Calculated properties

potassium tetrachloropalladate (No. 123), hole transport; r²SCAN with spin–orbit coupling; S (300 K, doping 1e+18 cm⁻³) 720 μV K⁻¹; S (300 K, doping 1e+19 cm⁻³) 521 μV K⁻¹; S (300 K, doping 1e+20 cm⁻³) 324 μV K⁻¹; S (300 K, doping 1e+21 cm⁻³) 132 μV K⁻¹
ZrTiSi (No. 129); PET-MAD-S 1.6 (machine-learned potential); enthalpy of formation -0.82 eV per atom
orthorhombic La2TiO5, at 300 K; r2SCAN; lattice thermal conductivity 2.8 W/m·K; κL (isotopically pure) 2.8 W/m·K; lattice thermal conductivity κL for 100 nm grains 2.2 W/m·K; lattice component of thermal diffusivity 1.3 mm²/s; isochoric heat capacity per unit volume 2.15 MJ/(m³ K); heat-capacity-weighted relative anharmonic linewidth (% of phonon frequency) 4.5
NaTl2MgBr5 (No. 36); r²SCAN+rVV10; nearest-neighbour bond length d(Mg–Br) 2.68 Å; nearest-neighbour bond length d(Na–Br) 2.72 Å; nearest-neighbour bond length d(Tl–Br) 3.19 Å
Ba2Ag3InSn4 (P-4m2); r2SCAN; ρ 7.16 g/cc; formation energy ΔEcp relative to the most competing phases 0 meV atom⁻¹; cohesive energy Ec 3.24 eV per atom; total density of states (TDOS) at EF 0.43 per eV per atom
CdP2O6 (C2/c); r2SCAN; vibrational free energy at 50 K 93 meV atom⁻¹; vibrational free energy at 100 K 91 meV atom⁻¹; vibrational free energy at 200 K 82 meV atom⁻¹; vibrational free energy at 298 K 66 meV atom⁻¹; vibrational free energy at 600 K -13 meV atom⁻¹; vibrational free energy at 1000 K -169 meV atom⁻¹
Bi2InS4F (No. 12); r²SCAN with spin–orbit coupling; ratio of electrical conductivity to relaxation time at 900 K without doping 0.00025 ×10¹⁸ per Ω m s
LiBa4AuC2O10 (No. 121); HSE06; lowest optical phonon frequency at Γ (imaginary shown as negative) 46.81 cm-1
Ge3SeS2 (No. 11); r²SCAN+rVV10 and r²SCAN; electron Fröhlich coupling constant 0.402; e⁻ polaron binding energy 11 meV; electron polaron mass 0.21 m_0; Fröhlich electron-phonon coupling parameter for holes 0.802; Eb (hole polaron) 23 meV; effective mass of the hole polaron 0.88 m_0
Mn2IrTe6 (No. 162); r²SCAN+rVV10; DOS at the Fermi level (SOC included) 0.25 per eV per atom
MnB4 (Immm); r2SCAN; pressure coefficient of the highest-frequency mode 4.2 cm-1/GPa; mode Grüneisen parameter of the highest-frequency phonon 1.17; min. Grüneisen γ (modes ≥ 50 cm-1) 0.41; K0 277 GPa; vs observed: MnB4 (monoclinic, Peierls-distorted, P21/c): bulk modulus = 254 GPa (synchrotron powder X-ray diffraction in diamond anvil cell)
aluminum nitride, carbon-calcium pair (CN–CaAl); r2SCAN; (0/-1) thermodynamic transition level above the valence band edge 0.87 eV; (-1/-2) thermodynamic transition level above the valence band edge 2.80 eV
Sr2ZnAs2 (Cmc21); r²SCAN with spin–orbit coupling (remark: The undoped crystal's own electrons and holes change the coefficient by 10 μV/K or more up to 10¹⁸ per cm³ at 900 K, and the second set's often at heavier doping and lower temperature too. Those values hang on the gap, and on giving electrons and holes the same relaxation time. r2SCAN usually makes a gap too narrow. HSE06 gives these bands a gap of 1.12 eV); Seebeck coefficient along a at zero doping and T = 600 K -58 μV K⁻¹; Seebeck coefficient along a at zero doping and T = 900 K -124 μV K⁻¹; undoped b-axis Seebeck coefficient at 600 K -437 μV K⁻¹; undoped b-axis Seebeck coefficient at 900 K -222 μV K⁻¹; undoped c-axis Seebeck coefficient at 600 K -608 μV K⁻¹; undoped c-axis Seebeck coefficient at 900 K -395 μV K⁻¹
Ba2SrWO6 (No. 148); a hybrid's calculation of manganese's light (HSE06 ΔSCF on r²SCAN+U's structure, scaled to measurement); Mn²⁺ emission energy 2.065 eV
(100)-oriented Ba4CaB3N6 surface (No. 229), top layer half a plane of Ba, then N; r2SCAN; workfunction 2.44 eV
(001)-oriented Nb4WMo3 surface (No. 123), top layer Nb, then W; r2SCAN; workfunction 3.88 eV